{"compound": "triclinic C19H15FeNO3", "space_group": "P-1, No. 2", "method": "r²SCAN+rVV10", "electron band mass [m₀]": 33.00}
{"compound": "hexagonal ordered Ba0.5Sr0.5In2", "space_group": "P-6m2, No. 187", "method": "r2SCAN", "mean atomic volume [Å³/atom]": 31.5}
{"compound": "orthorhombic NiPr", "space_group": "Cmcm, No. 63", "lab value": "formation enthalpy -56.19 kJ/mol (powder, high-temperature direct synthesis calorimetry)", "method": "MS2", "formation energy per atom [eV/atom]": -0.19}
{"compound": "orthorhombic Ni2Co6Fe", "space_group": "Immm, No. 71", "method": "r2SCAN", "calculated energy gap [eV]": 0.00}
{"compound": "Co5Ir3", "space_group": "C2/c", "method": "r2SCAN", "logarithmic volume derivative of the magnetic moment": 1.09, "hydrostatic bulk modulus [GPa]": 258}
{"compound": "tetragonal InPtRhSc", "space_group": "I-4m2, No. 119", "method": "r2SCAN", "mean atomic volume [Å³/atom]": 16.8}
{"compound": "DyThNi3P3O", "space_group": "P4/nmm", "method": "Meep, on r²SCAN", "wire-grid PER at 193 nm [dB]": 34.0, "wire grid polarizer transmission (193 nm) [%]": 25}
{"compound": "orthorhombic CdFr2H4", "space_group": "Pnma, No. 62", "method": "r2SCAN", "calculated smallest direct band-gap energy E_g,dir [eV]": 4.02, "bandgap calculated with spin–orbit coupling (SOC) [eV]": 3.97, "calculated minimum direct band gap with spin-orbit coupling [eV]": 4.00}